Simulation summary

r²SCAN predicts that LaZn2 (space group Imma, #74) has a square root of the per-axis mean-square displacement (MSD) of La at 0 K of 0.041 angstrom and a square root of the per-axis mean-square displacement (MSD) of Zn at 0 K of 0.049 angstrom.

HSE gives AgAlSn (space group F-43m, #216) (in the unit cell of PtAlSn) a minimum optical phonon frequency ω_min at the Γ point (imaginary modes negative) of 184.7 cm⁻¹.

GGA-PBEsol predicts that AgGa2SrZn (space group I-4m2, #119) has a resistivity ρ at 300 K of 19.9 micro-ohm cm.

r²SCAN predicts that Mg2Rh (space group Pnma, #62) has an ε2 at 3 eV excluding the intraband (Drude) term of 9.8 and an ε2 at 5 eV excluding the intraband (Drude) term of 4.1.

r²SCAN+rVV10 gives the Ta2AgS4 bilayer (remark: this method failed a lab check: work of separation) an energy per unit area required to separate the layers of 0.402 J m-2.

r²SCAN gives K3NpMo2O10 (space group P-1) a ratio of bulk to shear moduli (K/G) of 1.99, a speed of longitudinal sound waves of 3.49 km s⁻¹, a speed of sound (transverse waves) of 1.91 km s⁻¹, a mean sound velocity vm of 2.13 km s⁻¹, a TD of 244 K and a minimum phonon thermal conductivity of 0.60 W/m-K.

r²SCAN gives Hf3Rh2Sn3 (space group P-62m, #189) a Hf–Rh nearest-neighbor distance of 2.82 angstrom and a Rh–Sn nearest-neighbor distance of 2.84 angstrom.

HSE predicts that F6SrZn2 (space group C2/m, #12) has an enthalpy of formation of -3.01 eV atom⁻¹.

r²SCAN with the coupling to phonons predicts that ScTi2N3 (space group P-3m1) (spin-orbit: if heavy) has a γ (r2SCAN, with SOC correction if any) of 6.97 mJ/(mol K²).

r²SCAN predicts that the B3CoMoW2(100) surface (space group Cmcm, #63) (terminated by B3CoMoW2 over B3CoMoW2) has a WF of 4.54 eV.

r²SCAN gives Na3PaS4 (space group Cmmm, #65) an elastic shear modulus of 23.0 GPa, a modulus of elasticity in tension of 57.5 GPa, a Poisson ratio of 0.25, a D_calc of 3.88 g cm⁻³, a bulk modulus of 37.5 GPa and a universal anisotropy of 0.26.

Experiment gives HfSi (Pnma) a volume of 16.97 Å³/atom (diffraction). r²SCAN predicts that HfSi (space group Cmcm, #63) has a volume of 16.9 Å3/atom.

r²SCAN+rVV10 with HSE06 band edges predicts that an Au (110) [Fm-3m]/CuGaTe2 (110) [I-42d] Schottky contact (remark: this method failed a lab check: a barrier's change between two metals on one substrate) has an n-SBH of 0.843 eV and a p-SBH of 0.357 eV.

r²SCAN with HSE06 band edges gives a ZrGe contact to GaSb (110) (remark: this method failed its lab check) an n-SBH of 0.29 eV and a p-SBH of 0.25 eV.

r²SCAN predicts that Hf5MoN6 (space group C2/m, #12) has a Hf–N nearest-neighbor distance of 2.21 angstrom and a Mo–N nearest-neighbor distance of 2.28 angstrom.

r²SCAN predicts that Ca2Ir3Ta (space group P6_3/mmc, #194) has a real part ε1 of the complex permittivity for 633 nm light of 1.8 and an imaginary permittivity ε″ at 633 nm of 25.

HSE06 + spin-orbit coupling gives p-type transport in CdMg2O4Zn (space group I-42m, #121) a thermopower at 300 K for a doping level of 1e+18 cm⁻³ of 670 uV/K, a thermopower at 300 K for a doping level of 1e+19 cm⁻³ of 472 uV/K, a thermopower at 300 K for a doping level of 1e+20 cm⁻³ of 278 uV/K and a thermopower at 300 K for a doping level of 1e+21 cm⁻³ of 117 uV/K.

r²SCAN shifted to the HSE06 gap gives CaZnSi2O6 (space group C2/c) a direct absorption onset at α = 1 μm⁻¹ of 6.38 eV, a computed absorption threshold measured from the band-gap energy of 0.34 eV, a direct absorption onset at α = 10 μm⁻¹ of 7.71 eV, an α_direct at λ = 589 nm of 0.00 per μm and a theoretical maximum power conversion efficiency of a 0.5 μm thick solar cell from direct absorption of 0.0 %.

HSE gives Al5AsP2Sb2 (space group R3m, #160) (R3m-ordered, unlike-pair fraction 29%) a volume of 24.3 Å3/atom.

r²SCAN predicts that GePt2SiY (space group P4/nmm, #129) has a width of the hyperbolic region of 0.00 eV and an average interband dielectric loss factor ε″ over the 800–2500 nm band of 30.

HSE06+D3 predicts that alpha-AgGaO2 (space group R-3m, #166) has an enthalpy of formation of -1.31 eV atom⁻¹.

r²SCAN gives Hf2Sc7 (space group P-31m, #162) an elastic shear modulus of 23.4 GPa, a modulus of elasticity in tension of 62.4 GPa, a Poisson ratio of 0.33, a D_calc of 5.13 g cm⁻³, a bulk modulus of 61.4 GPa and a universal anisotropy of 1.8.

r²SCAN + spin-orbit coupling gives LiN4Na3O12 (space group R32, #155) a SOC-induced valence-band spin splitting of 1 meV and a spin splitting ΔCB of 0.00 meV.

r²SCAN gives K3Pd3P2 (space group R-3m) a maximum ρλ over the transport axes of 39.8 ×10⁻¹⁶ Ω m².